DFT results

LaMg4Ge3 (P4/mmm, #123) by r2SCAN+SOC → volume 22.0 Å³ per atom
Al2Ge2O7 (C2/c, #15) by r2SCAN meta-GGA → volume 11.5 Å³ per atom [observed: volume 11.39 Å³/atom (diffraction)]
MnSi (Pm-3m) by rMS-RPBEl → volume 10.7 Å³ per atom [observed: MnSi (P213): volume 11.84 Å³/atom (diffraction)]
NpS2 (P4/nmm) by PET-OMat-S (machine-learned potential) → volume 19.8 Å³ per atom
Zn2Ir2CoMnTa2 (P-4m2, #115) by r2SCAN meta-GGA → volume 14.4 Å³ per atom
Zn5Pd4Ta (P4/mmm, #123) by r2SCAN meta-GGA → volume 14.3 Å³ per atom
Sc8Zr2ZnHg (I4/mmm) by MACE-MPA-0 (machine-learned potential) → volume 23.2 Å³ per atom
C13H17BrN2O (P21) by r2SCAN+rVV10 → volume 9.3 Å³ per atom